Calculated properties

According to DFT-r2SCAN, rhombohedral VTe2 [R3m] has a formation energy of -0.41 eV/atom.

At the DFT-r2SCAN level, monoclinic CrVO5 [C2] shows a formation energy of -2.15 eV/atom.

According to DFT-r2SCAN, orthorhombic AgIn [Pmma] has a density of 9.07 g/cm³, an energy above competing phases of 58 meV/atom, a cohesive energy of 2.64 eV/atom and a states at Fermi level of 0.28 per eV per atom.

At the r2SCAN+D3(BJ) level, orthorhombic SiC [Cmmm] ([010], [100] shear strain component = +4.5%) shows a mean distance to the nearest neighbour of 1.621 Å, a shortest distance from C to its first shell of neighbours of 1.370 Å and a longest distance from C to its first shell of neighbours of 1.370 Å.

At the DFT (LDA) level, hexagonal Ti2Ga [P6_3/mmc] (-4.5% biaxial strain parallel to (0001)) shows a volume of 14.1 Å³/atom. Measurements on unstrained Ti2Ga (P63/mmc) find a volume of 16.15 Å³/atom (diffraction).

At the DFT-PBE level, fluorite CdF2 [Fm-3m] (uniaxial strain ∥ [001]: -3%) shows a volume of 13.6 Å³/atom. Experiment gives unstrained CdF2 (Fm-3m) a volume of 13.03 Å³/atom (diffraction).

At the DFT-PBE level, w-BN [P63mc] (+1.6% biaxial strain in the (11-20) plane) shows a hole mass (harmonic mean over directions) of 0.686 m_e.

At the DFT-r2SCAN level, delafossite LuAgO2 [R-3m] shows a Fröhlich coupling α of the electrons of 1.28, a binding of the electrons' large polaron of 74.9 meV, a Fröhlich coupling α of the holes of 1.95, a binding of the holes' large polaron of 115.6 meV, an electronic permittivity behind the polarons of 4.84 and a static permittivity behind the polarons of 10.3.

According to r2SCAN+D4, monoclinic Ga(BH4)Cl2 [P2_1/m] has a formation energy of -0.44 eV/atom.

At the r2SCAN+rVV10 level, tetragonal LiBO2 shows a volume of 7.1 Å³/atom. When LiBO2 (P21/c) is measured, the volume is 9.26 Å³/atom (diffraction).

At the PBE+D3(BJ) level, a 2D form of monoclinic ordered InSe0.625S0.375 [Cm] (2-layer-thick film) (remark: doubtful) shows a surface electron affinity of 4.55 eV.

According to DFT-r2SCAN, hexagonal BaTiO3 [P6_3/mmc] has a density of 5.70 g/cm³ and a cohesive energy of 6.42 eV/atom. As measured, BaTiO3 (P4mm) has a density of 6 g/cm³ (300 K).

At the MACE-MPA-0 (machine-learned potential) level, tetragonal TaCo2Ag [P4/mmm] shows an elastic constant C44 of 119.8 GPa, a Poisson's ratio (Hill average) of 0.327, a longitudinal speed of sound in a polycrystal of 5.068 km/s, a transverse speed of sound in a polycrystal of 2.568 km/s and an elastic Debye temperature of 358.5 K.

According to DFT-r2SCAN, Sm8Ag31In9 [R3m] (remark: 4f moments left out) has a net magnetic moment of 0.00 μB/atom.

At the DFT-PBEsol level, NiAs-type NiSe shows a volume of 14.7 Å³/atom. As measured, it has a volume of 15.51 Å³/atom (diffraction).

At the DFT-r2SCAN level, tetragonal La3V2N6 [I4/mmm] shows a density of 6.58 g/cm³, an energy above competing phases of -140 meV/atom, a cohesive energy of 6.07 eV/atom and a states at Fermi level of 0.25 per eV per atom.

According to r2SCAN+rVV10, hexagonal KTiCl3 [P6_3/mmc] has a largest atomic moment of 1.32 μB and a magnetisation of 0.00 T.

At the rev-vdW-DF2 level, fcc Pt shows a density of states within about 0.2 eV of the Fermi level of 1.851 states/eV per atom, a mean Fermi velocity of 4.125 10⁵ m/s, a Drude plasma energy (mean over directions) of 8.655 eV and a resistivity times mean free path, ρλ (mean over directions) of 3.527 10⁻¹⁶ Ω m². In experiments on Pt (Fm-3m), the plasma energy is 5.1 eV.

According to PW91, cubic WSi [Pm-3m] has a volume of 14.4 Å³/atom.

According to GLLB-SC, ordered Hf0.5Zr0.5O2 [P-42_1m] has a calculated smallest direct gap of 6.829 eV.

According to DFT-r2SCAN, rhombohedral BaHfF6 [R-3] has a centre of the filled Ba p states of -8.15 eV and a height of the F p band's lower edge above the Ba p band's upper edge of 4.73 eV.

At the DFT-PBEsol level, orthorhombic HfAl3 [Fmmm] shows a volume of 16.9 Å³/atom.

At the PBE0@PBE level, SiGe [P-3m1] shows a calculated widest gap near the Fermi level of 1.754 eV and a calculated gap between filled and empty levels of 1.754 eV. Experimentally, Si0.5Ge0.5 (alloy, amorphous) has an optical gap of 1.45 eV (film, hydrogenated a-Si,Ge:H, about 50 at.% Ge, glow discharge, Tauc plot).

According to r2SCAN+U, SrCr2O4 [P21/m] has a density of 4.82 g/cm³ and an energy above competing phases of -83 meV/atom.

At the DFT-r2SCAN level, rhombohedral Li2ZnIn2 [R-3m] shows a density of 5.47 g/cm³, an energy above competing phases of 113 meV/atom, a cohesive energy of 2.09 eV/atom and a states at Fermi level of 0.29 per eV per atom.

According to DFT-r2SCAN, rock-salt ThGe has a phonon-limited resistivity at 300 K of 37.3 μΩ cm.

According to r2SCAN+U, monoclinic CsCoO2 [Cc] has a density of 5.15 g/cm³ and an energy above competing phases of 28 meV/atom.

According to r2SCAN+rVV10, monoclinic Au2O2(NO3) [C2/m] has a density of 6.53 g/cm³ and a cohesive energy of 3.36 eV/atom.

At the EAM (force field) level, beta-CoAl (-1.5% biaxial strain parallel to (001)) shows an energy relative to the unstrained cell of -0.295 meV/atom and a mean in-plane stress, positive in tension of 1.877 GPa.

According to r2SCAN+U, monoclinic Zn2Mn3O5 [Cm] has a density of 4.93 g/cm³ and an energy above competing phases of 14 meV/atom.

According to non-SCC DFTB (tight binding), β-cristobalite SiO2 [I-42d] (uniaxial strain ∥ [001]: -2%) has an energy relative to the unstrained cell of 1.475 meV/atom and a uniaxial stress, positive in tension of -1.626 GPa.

According to rev-vdW-DF2, VMoC [P3m1] (+1% biaxial strain in the (11-20) plane) has a calculated band gap of 0.00 eV. When unstrained VMoC (hexagonal) is measured, the band gap is 0 eV (a metal, no gap).